Q: What does hybrid DFT (HSE06) give for ScAlN2 (P4/mmm) (at 4 GPa)?
A: The calculated minimum vertical band gap is 1.774 eV.

Task: estimate the hybrid DFT (HSE06) result for BaSnO3 (C2/m) (on the lattice of PbSnO3).
Answer: calculated minimum vertical band gap 4.189 eV
In experiments on unstrained BaSnO3 (cubic perovskite, Pm-3m), the smallest direct gap is 3.1 eV (single crystal, optical transmission).

Task: estimate the HISS result for the (11-20) surface plane of RbTlS (P3m1) (4.3 Å thin film).
Answer: calculated minimum vertical band gap 2.718 eV

Task: estimate the hybrid DFT (HSE06) result for Zr3Pd4Sb2As2 (I-42m).
Answer: calculated minimum vertical band gap 1.343 eV

Q: What does HISS give for ordered Cd0.8Hg0.2S0.2Te0.8 (R3m)?
A: The calculated minimum vertical band gap is 1.046 eV and the directional harmonic mean hole mass ⟨1/mh*⟩⁻¹ is 0.218 m0.

Q: What does rVV10 give for CTe2 (carbon ditelluride) (P4_2/mnm) (at a pressure of 0.5 GPa) (remark: doubtful: it relaxed to a cell whose proportions differ from the given one's by over 8%)?
A: The calculated minimum vertical band gap is 0.925 eV.

Task: estimate the DD-r2SCANH result for SrPbCdO2Cl2 (Cm).
Answer: calculated minimum vertical band gap 5.034 eV

Q: What does DFT (r2SCAN) give for MgTe (F-43m)?
A: The calculated minimum vertical band gap is 3.106 eV.
Measurements on MgTe (F-43m) find a band gap of 3.5 eV (quoted in the Experimental column of Table 1).

Task: estimate the DFT-PBEsol result for MgBAsO5 (P3_121).
Answer: calculated minimum vertical band gap 2.435 eV

Q: What does optB86b-vdW give for TeSe2 (C2) (+1.6% [010] uniaxial strain) (remark: doubtful: it relaxed to a cell whose proportions differ from the given one's by over 8%)?
A: The calculated minimum vertical band gap is 0.284 eV.

Task: estimate the TASK result for Ba2TlNbO6 (R-3).
Answer: calculated minimum vertical band gap 3.213 eV

Q: What does hybrid DFT (HSE06) give for ordered PbZnSe0.5Te1.5 (P-4m2) (at a pressure of 1.5 GPa)?
A: The calculated minimum vertical band gap is 1.344 eV and the median photon energy of the optical transitions is 3.941 eV.